First-principles data

## GeTeZr (space group P4/nmm)
r2SCAN meta-GGA results
bulk resistivity at room temperature: 19.0 μΩ·cm
measured: resistivity 50 μΩ cm (tetragonal ZrSiS-type (PbFCl-type), single crystal, in the basal plane, 300 K, four-point ac resistivity)

## SrCaPtAu (space group F-43m)
DFT (PBEsol) results
bulk resistivity at room temperature: 13.6 μΩ·cm

## palladium, +3.6% uniaxial strain along [110]
DFT (PBEsol) results
bulk resistivity at room temperature: 8.0 μΩ·cm
measured: unstrained Pd (fcc, Fm-3m): resistivity 10.8 μΩ cm (273 K)

## MgCu2-type BaPt2
r2SCAN meta-GGA results
remark: doubtful: two programs disagree under PBEsol
bulk resistivity at room temperature: 28.1 μΩ·cm